{"formula": "ZrSn5N8", "sg": "R-3m", "xc": "GGA-PBEsol", "heat of formation [eV/atom]": -0.18}
{"formula": "ThSi2-type USi₂", "xc": "LAK", "heat of formation [eV/atom]": -0.46, "expt.": "formation enthalpy -131 kJ/mol, or -0.451 eV/atom (direct-reaction calorimetry)"}
{"formula": "monoclinic CsHICl", "sg": "Pm", "xc": "r2SCAN+rVV10", "heat of formation [eV/atom]": -1.19}
{"formula": "tetragonal MoV₂Si₂", "sg": "P4/mbm", "xc": "GGA-PBEsol", "heat of formation [eV/atom]": -0.49}
{"formula": "monoclinic ULi₂Na₃O₆", "sg": "C2/m", "xc": "r²SCAN", "heat of formation [eV/atom]": -2.33}
{"formula": "orthorhombic Ru₃Ti₂Ge", "sg": "Cmmm", "xc": "r²SCAN", "heat of formation [eV/atom]": -0.73}
{"formula": "orthorhombic SnRb₂Sb", "sg": "Pbcm", "xc": "r2SCAN+rVV10", "heat of formation [eV/atom]": -0.51}
{"formula": "orthorhombic Cd₄Rb₃", "sg": "Cmcm", "xc": "r2SCAN+rVV10", "heat of formation [eV/atom]": -0.03}
{"formula": "rhombohedral WEuBa₂O₆", "sg": "R-3", "xc": "r²SCAN", "heat of formation [eV/atom]": -3.01}
{"formula": "spinel Fe₂MnO₄", "sg": "Fd-3m", "xc": "GGA-PBEsol", "heat of formation [eV/atom]": -1.33, "expt.": "formation enthalpy -1229 kJ/mol (298 K)"}
{"formula": "rhombohedral HgZn₅SSe₅", "sg": "R3", "xc": "AM05", "remark": "doubtful: it includes the strain energy of another functional's geometry", "heat of formation [eV/atom]": -0.58}
{"formula": "Hg2PbSiAs4", "sg": "I-42m", "xc": "PET-OMat-S (machine-learned potential)", "heat of formation [eV/atom]": 0.09}
{"formula": "4H-NbSe2", "sg": "P-6m2", "xc": "r2SCAN+rVV10", "heat of formation [eV/atom]": -0.98}
{"formula": "monoclinic NbFeNiO₄F₂", "sg": "Pm", "xc": "r2SCAN+U", "heat of formation [eV/atom]": -2.39}
{"formula": "Sc7Sb2Te2", "sg": "Imm2", "xc": "r²SCAN", "heat of formation [eV/atom]": -0.92}
{"formula": "tetragonal Al₂RuCu", "sg": "P4/mmm", "case": "superlattice, 3/3 stacking", "xc": "PET-OMat-S (machine-learned potential)", "heat of formation [eV/atom]": -0.45}